Computed values

Al₄NiPt₃Y₂ (P-4m2, tetragonal) by r²SCAN -> E above hull 47 meV atom⁻¹, E_coh per atom 5.50 eV atom⁻¹, DOS at E_F 0.64 per eV per atom, unrenormalized Sommerfeld coefficient γ_0 15.0 mJ/(mol K²), density 8.66 g/cm^3, formation energy per atom including spin-orbit coupling -1.063 eV atom⁻¹
AlCuPt₂ (Pmmm, orthorhombic) by GGA-PBEsol -> softest optical mode frequency at q = 0 (negative if unstable) 88.70 1/cm, average linear CTE at 300 K 9.734 10⁻⁶/K, mode-averaged Grüneisen parameter at T = 300 K 2.248, Cp (300 K) 95.76 J/(mol K), entropy at 298.15 K 134.96 J/(mol K)
a-Ta₀.₃₆Bi₀.₁₄Te₀.₅Ox by r²SCAN+rVV10 (remark: a learned potential made the glass) -> vibrational contribution to the entropy at 300 K 2.79 k_B per atom, phonon zero-point energy 64.1 meV atom⁻¹
InNi₄Sr (F-43m, cubic) by r²SCAN -> E above hull 167 meV atom⁻¹, E_coh per atom 3.82 eV atom⁻¹, DOS at E_F 0.51 per eV per atom, unrenormalized Sommerfeld coefficient γ_0 7.20 mJ/(mol K²), density 8.02 g/cm^3
Al₄CaGa₂Pd (P4/mmm, tetragonal) by r²SCAN -> E above hull 0.0 meV atom⁻¹, E_coh per atom 3.83 eV atom⁻¹, DOS at E_F 0.28 per eV per atom, unrenormalized Sommerfeld coefficient γ_0 5.20 mJ/(mol K²), density 4.41 g/cm^3
CaO (P6₃/mmc, hexagonal) by GGA-PBEsol -> entropy at 298.15 K 41.00 J/(mol K) [expt.: CaO (cubic, Fm-3m): standard entropy 9.5 cal/(mol K)]
Au₄Ga₂Mg₂Sr₃ (P-3m1, trigonal) by r²SCAN -> E above hull 61 meV atom⁻¹, E_coh per atom 3.20 eV atom⁻¹, DOS at E_F 0.54 per eV per atom, unrenormalized Sommerfeld coefficient γ_0 14.1 mJ/(mol K²), density 7.31 g/cm^3, formation energy per atom including spin-orbit coupling -0.649 eV atom⁻¹
AgHg2GaS4 (I-42m) by r²SCAN, harmonic -> first phonon band gap edge ratio from r2SCAN (upper/lower, 1 when there is no gap) 1.35, DFT-r2SCAN zero point energy 31.3 meV atom⁻¹, vibrational contribution to the entropy at 298 K using the r²SCAN functional 317.6 J/(mol K)
NiTa (P4/nmm, tetragonal), under biaxial strain of +1.5% in the (001) plane by PBEsol+DMFT -> γ 2.878 mJ/(mol K²)
Cs3LiF4 (C2/m) by r²SCAN -> C_V at 50 K 81.6 J/(mol K), C_V at 100 K 132.0 J/(mol K), C_V at 200 K 170.4 J/(mol K), C_V at 298 K 184.0 J/(mol K), C_V at 600 K 195.2 J/(mol K), C_V at 1000 K 197.6 J/(mol K)
Pt₉SbZr₂ (P4/mmm, tetragonal) by r²SCAN -> E above hull 50 meV atom⁻¹, E_coh per atom 6.21 eV atom⁻¹, DOS at E_F 0.30 per eV per atom, unrenormalized Sommerfeld coefficient γ_0 8.5 mJ/(mol K²), density 17.36 g/cm^3, formation energy per atom including spin-orbit coupling -0.750 eV atom⁻¹
AuNb₄ (Fmmm, orthorhombic) by PBEsol+DMFT -> γ 12.275 mJ/(mol K²)
Nb₂RhTi₃ (Cmmm, orthorhombic) by r²SCAN -> E above hull 57 meV atom⁻¹, E_coh per atom 5.67 eV atom⁻¹, DOS at E_F 1.05 per eV per atom, unrenormalized Sommerfeld coefficient γ_0 14.88 mJ/(mol K²), density 7.32 g/cm^3
CrGeMnV (F-43m, cubic), -2.4% [110] uniaxial strain by PBEsol+DMFT -> γ 17.560 mJ/(mol K²)
Ag₂Al₃PdZr₃ (P-62m, hexagonal) by PBEsol+DMFT -> γ 10.674 mJ/(mol K²)
Nb₃O₆Ti (R-3, rhombohedral) by first-order quasi-harmonic phonons in HSE06 (with r²SCAN's k-mesh correction) -> coefficient of linear thermal expansion α_L at 300 K, averaged over directions (HSE06 hybrid functional) 4.6 10⁻⁶/K, HSE06 mean CLTE, 300 K to 1000 K 5.8 10⁻⁶/K, Grüneisen γ (300 K, HSE06) 0.96, HSE06 thermal pressure coefficient at 300 K 2.30 MPa/K, B_Reuss at 300 K from HSE06 164.8 GPa, HSE06 isobaric heat capacity at 300 K 189 J/(mol K)
MnSb (Pmma) by r²SCAN -> E above hull 137 meV atom⁻¹, E_coh per atom 2.99 eV atom⁻¹, DOS at E_F 0.47 per eV per atom, unrenormalized Sommerfeld coefficient γ_0 2.20 mJ/(mol K²), density 6.65 g/cm^3, formation energy per atom including spin-orbit coupling -0.097 eV atom⁻¹ [expt.: MnSb (P63/mmc): formation enthalpy -50 kJ/mol (298 K, thermochemical tables); MnSb (hexagonal, P63/mmc): density 6.9 g/cm³ (298 K)]
HoIn₅Rh (P4/mmm, tetragonal) by r²SCAN -> E above hull 0.0 meV atom⁻¹, DOS at E_F 0.29 per eV per atom, unrenormalized Sommerfeld coefficient γ_0 4.76 mJ/(mol K²), density 8.84 g/cm^3
Ba₂BiCaO₅ (Cmc2₁, orthorhombic) by r²SCAN -> E above hull 113 meV atom⁻¹, E_coh per atom 4.86 eV atom⁻¹, DOS at E_F 0.10 per eV per atom, unrenormalized Sommerfeld coefficient γ_0 2.16 mJ/(mol K²), density 6.38 g/cm^3, formation energy per atom including spin-orbit coupling -2.295 eV atom⁻¹
Ge₂O₇ScY (C2, monoclinic) by r²SCAN -> C_V at 50 K 30 J/(mol K), C_V at 100 K 84 J/(mol K), C_V at 200 K 160 J/(mol K), C_V at 298 K 201 J/(mol K), C_V at 600 K 250 J/(mol K), C_V at 1000 K 265 J/(mol K)
Ga₅LaRh (P4/mmm, tetragonal) by r²SCAN -> E above hull 73 meV atom⁻¹, E_coh per atom 3.96 eV atom⁻¹, DOS at E_F 0.30 per eV per atom, unrenormalized Sommerfeld coefficient γ_0 4.90 mJ/(mol K²), density 7.21 g/cm^3
CrGeO₄ (I4₁md, tetragonal) by a learned potential, quasi-harmonic to first order, at constant pressure, without any electrons' part, on a structure that the potential relaxed and DFT didn't -> constant-pressure heat capacity at 300 K from a machine-learning potential 104.4 J/(mol K)
CrB-type VB (Cmcm), -2.25% uniaxial strain along [100] by PBEsol+DMFT -> γ 1.720 mJ/(mol K²)
CdPd₂W (R-3m, rhombohedral) by PBEsol+DMFT -> γ 5.888 mJ/(mol K²)